Computed values

formula & space group & case & experiment & theory & remark & result \\
\hline
TaWMoRe & F-43m & - & - & r2SCAN & - & volume per atom 15.9 Å^3/atom \\
Co₅Ir & R3̄m & - & - & r2SCAN & - & density ρ 11.54 g/cm3; cohesive energy E_c 5.06 eV/atom; Fermi-level density of states 0.70 per eV per atom \\
RbSrCrO₄ & P2₁/m & - & - & r2SCAN+U & - & net magnetization 0.14 Bohr magnetons per atom \\
MgZn2MoN4 & I-42m & - & - & r2SCAN & signs depend on the cell's orientation & linear EO (Pockels) coefficient r63 3.23 pm/V; linear EO (Pockels) coefficient r41 2.48 pm/V \\
Fr₂Ag₂SeS & P2₁/m & - & - & r2SCAN+rVV10 & - & V_zz(Se) -16.6 ×10²¹ V/m²; electric field gradient asymmetry η at the selenium nucleus 0.68; V_zz(S) -7.96 ×10²¹ V/m²; electric field gradient asymmetry η at the sulfur nucleus 0.46; magnitude of C_Q(S) 13.4 MHz; maximum sulfur nuclear quadrupole resonance (NQR) frequency 6.91 MHz \\
YIrGa₄Al & P4/mmm & - & - & r2SCAN & - & ⟨q_Bader⟩(Y) 1.47 e; ⟨q_Bader⟩(Ir) -1.46 e; ⟨q_Bader⟩(Ga) 0.01 e; ⟨q_Bader⟩(Al) -0.04 e \\
Sc₃MgZr₄ & P1̄ & - & - & r2SCAN & - & CIELAB lightness L* 80; color coordinate a* -1; CIE b* 2; C* value in CIELAB color space 2 \\
Ba₂SrIn₂O₆ & I4/mmm & - & - & HSE06 & - & computed energy band gap 2.20 eV \\
Li₄InAsO₆ & C2 & nitrogen atom occupying an oxygen lattice site (N_O), Wyckoff site 4c, atomic coordinates 0.22, 0.3, 0.73 & - & r2SCAN with HSE06 band edges & - & 0–0 transition energy for electron capture starting from charge state 0 2.52 eV; Franck-Condon shift d_FC for capture of an electron by a center of charge 0 1.34 eV; avg. phonon energy (e⁻ capture at q = 0) 67 meV; lower bound on the Huang–Rhys factor S for electron capture in charge state 0 19.9; classical barrier for nonradiative electron capture in the 0 charge state 0.26 eV; luminescence peak if a centre of charge 0 captures an electron radiatively 1.18 eV \\
PdPt₄Ag₄ & I4/mmm & - & - & r2SCAN & - & real relative permittivity (n² − k²) at 633 nm -9.0; absorptive part ε_2 of the complex permittivity for 633 nm light 19 \\
R3̄m NaScO₂(0001)/P3̄m1 Rb₂PtC₂(101̄0) junction & - & - & - & r2SCAN+rVV10 & - & ideal work of separation (W_sep) 1.21 J m-2; shortest interfacial contact distance 2.56 Å; interface dipole -0.966 eV \\
C₁₄H₁₈O₃ & P2₁ & - & - & r2SCAN+rVV10 & - & volume per atom 8.3 Å^3/atom \\
BiMoO₄F & C2/m & (111̄) slab, O-terminated, with Mo, O and 2 O beneath & - & r2SCAN & - & O surface-atom displacement along the outward normal, referenced to the slab center -0.17 Å \\
Pb₂PdCl₆ & P2₁/c & - & - & r2SCAN and r2SCAN+rVV10 & - & high-frequency relative permittivity 5.08; ε_ion 17.1; refractive index 2.25; linear birefringence 0.108; reflectance in the transparent region below the gap 0.148; electronic dipole polarizability 31.1 Å³ per formula unit \\
ZrGeTe₃Se & Cmc2₁ & - & - & r2SCAN+rVV10 & - & electron band mass 0.35 m_0 \\
CaScAs & P4/nmm & - & - & r2SCAN & - & maximum spin moment within an atomic sphere 0.34 μ_B \\
LaNi₄As₂ & R3̄m & - & - & r2SCAN & - & interband ε_2 averaged over 800–2500 nm 32 \\
PtAuAl₂ & P4mm & - & - & r2SCAN & - & C11 175 GPa; C12 141 GPa; C13 104 GPa; C33 296 GPa; C44 83.0 GPa; C66 87.0 GPa \\
TiPtCoAl & F4̄3m & - & - & r2SCAN & not the ground state & lowest q = 0 optical phonon frequency ν_opt (minus sign if imaginary) 167.0 cm^-1 \\
2D heterostructure MgAl₂S₄/MoSe₂ & - & - & - & HSE06 with r2SCAN's spin-orbit shift & - & computed band gap of MoSe₂ 1.79 eV; computed band gap of MgAl₂S₄ 3.02 eV \\
MnCo₂ & I4/mmm & - & - & r2SCAN & - & net magnetization 2.37 Bohr magnetons per atom \\
HfVSn₂S₈ & P3m1 & under biaxial strain of +1% in the (0001) plane, other dimensions fixed & - & PBEsol+DMFT & - & largest persistent d-electron local moment in the paramagnet 1.082 μ_B; largest instantaneous d-shell magnetic moment 1.944 μ_B; quasiparticle mass enhancement 1/Z 2.011 \\
NaLa2RuO6 & P21/c & at 600 K & - & r2SCAN & - & median mean free path of heat-carrying phonons 18 nm; median phonon group velocity (heat-carrying modes) 2.8 km/s; κ-weighted median phonon relaxation time 4.9 ps \\
Y₂Ni₄GeAs₃ & P4̄m2 & - & - & MS-PBEl & doubtful: it includes the strain energy of another functional's geometry & enthalpy of formation -0.85 eV/atom \\
Sc₄Al₃Si & Pmm2 & - & - & r2SCAN & - & mean atoms-in-molecules (AIM) basin volume for Sc 13.1 Å3; mean atoms-in-molecules (AIM) basin volume for Al 26.4 Å3; mean atoms-in-molecules (AIM) basin volume for Si 31.9 Å3 \\
rhombohedral Cr2Se3 & R-3 & - & - & r2SCAN & - & product of resistivity and electron mean free path along the least favourable axis 937 ×10⁻¹⁶ Ω m²; spin polarization P of the electric current 100 % \\
strontium iron tungstate (Sr₂FeWO₆) & P1̄ & - & - & HSE06 & - & computed SOC-corrected band gap 1.97 eV \\
lautite (CuAsS) & Pnma & dilute Si solute & - & r2SCAN & it replaces As & solution energy at the solubility limit 1.19 eV; volume change of the host lattice -4.6 Å³ per solute atom \\
lead sulfite (PbSO₃) & Pnma & - & - & r2SCAN & - & V_zz(Pb) -7.83 ×10²¹ V/m²; electric field gradient asymmetry η at the lead nucleus 0.47; V_zz(S) -19.8 ×10²¹ V/m²; electric field gradient asymmetry η at the sulfur nucleus 0.05; magnitude of C_Q(S) 33.2 MHz; maximum sulfur nuclear quadrupole resonance (NQR) frequency 16.6 MHz \\
ordered Zr₀.₅Ti₀.₅O₂ & P2/c & - & Zr0.5Ti0.5O2 (alloy, Pbcn): band gap 3.65 eV (diffuse reflectance at room temperature) & HSE06 & - & computed minimum direct band gap 5.026 eV \\
amorphous Ag–Si–Sb–Se (24 at.% Ag, 10 at.% Si, 13 at.% Sb and 53 at.% Se) & - & - & - & r2SCAN+rVV10 & a learned potential made the glass; this method failed its lab check; its conductivities tend to be low & κ_AF at 600 K 0.187 W/(m K) \\
AgCr₃O₈ & C2/m & 300 K & - & r2SCAN+U & - & median velocity of phonons carrying heat along the worst-conducting direction 1.3 km/s; median τ_ph (heat carriers, lowest-κ direction) 4.2 ps \\